| crystal | symmetry | functional | remark | bulk modulus [GPa] | observed |
|---|---|---|---|---|---|
| tungsten(IV) telluride (WTe2) | P-6m2 | r²SCAN+rVV10 | - | 38 | - |
| Sr3Te2S | I4/mmm | r²SCAN+rVV10 | - | 40 | - |
| K2TiWN4 (potassium titanium tungsten nitride) | I-4 | PBEsol0+SOC | - | 64 | - |
| bismuthinite (bismuth sulphide) | Pnma | r²SCAN+rVV10 | - | 36 | bulk modulus 36.6 GPa |
| Y4RhSe3 | Cmmm | r2SCAN | - | 72 | - |
| intermetallic FeNi9Zn2 | P4/mmm | r2SCAN | - | 197 | - |
| cadmium selenochromite spinel | - | r²SCAN+D3 | D3 may have made this false | 77 | bulk modulus 81 GPa (powder, 300 K, synchrotron XRD in helium) |
| rock-salt LaTe | Fm-3m | r²SCAN+rVV10 | - | 61 | bulk modulus 55 GPa |
| MgHf2Ni2 | P4/mbm | PBEsol | - | 128 | - |
| ZrB12 | Fm-3m | r2SCAN | - | 239 | bulk modulus 234 GPa (from elastic constants measured at low temperature) |
| Rb5SnP3 | Pnma | r2SCAN | - | 15 | - |
| BaGa3AlThN6 | P1 | r2SCAN | - | 141 | - |
| intermetallic Y9Co8Ga7 | Pm | r2SCAN | - | 75 | - |
| Ba3Al3N5 | P-1 | r²SCAN+rVV10 | - | 105 | - |
| intermetallic CoIr4Ga5 | P4/mmm | r2SCAN | - | 231 | - |
| Ba2NbO(PO4)2F | P21 | r2SCAN | - | 47 | - |
| TlBaLaSi3O9 | P-1 | r2SCAN | - | 62 | - |
| Ga3AlAs2Sb2 | R3m | PBEsol | - | 58 | - |
| Ba2YTe3 (barium yttrium telluride) | C2/m | r²SCAN+rVV10 | - | 42 | - |
| intermetallic FeIrAl2 | I4/mmm | r2SCAN | - | 199 | - |
| C10H11BrN4 | P-1 | r²SCAN+rVV10 | - | 13 | - |
| BeSnAsP | Cc | r2SCAN | - | 73 | - |
| CuGePS | R3m | r2SCAN | - | 87 | - |
| intermetallic TaMo5W3 | Imm2 | SevenNet-0 (machine-learned potential) | - | 257 | - |
| Zr3PtAl3Si2 (zirconium platinum aluminum silicide) | P-62m | PET-OMat-S (machine-learned potential) | - | 136 | - |
| Nb4FeP | P4/mcc | r2SCAN | - | 194 | - |
| Hf4SnC2S | P-6m2 | r2SCAN | - | 160 | - |
| Sr3Cu2Ge3 | Pnma | r2SCAN | - | 51 | - |
| Cs7Zn12InSe16 (cesium zinc indium selenide) | P1 | r²SCAN+rVV10 | - | 27 | - |
| EuTiO3 | Pm-3m | rev-vdW-DF2 | - | 187 | bulk modulus 180.9 GPa (cubic perovskite, powder, 300 K, high-pressure x-ray diffraction) |
| L12 PtCo3 | - | MACE-MPA-0 (machine-learned potential) | - | 216 | - |
| Zr2S3 (zirconium sulfide) | P21/m | r2SCAN | - | 80 | - |